Computed values

## NaCaIrH6 (P4/nmm), +0.8% biaxial strain parallel to (001)
HSE06+BSE results
refractive index at 589 nm including excitonic effects: 2.124

## GaAl2N3 (I-4m2), -4.5% strain along [001], no Poisson relaxation
HSE06+BSE results
refractive index at 589 nm including excitonic effects: 2.280
observed: GaAl2N3 (alloy, P63mc): refractive index 2.176 (film, in the basal plane, prism coupling at 632.8 nm)

## CaMgO2 (Pmmn), +1.6% biaxial strain parallel to (001)
HSE06+BSE results
refractive index at 589 nm including excitonic effects: 1.960

## SrSc2O4 (Ama2), +1% biaxial strain parallel to (010)
HSE06+BSE results
refractive index at 589 nm including excitonic effects: 1.947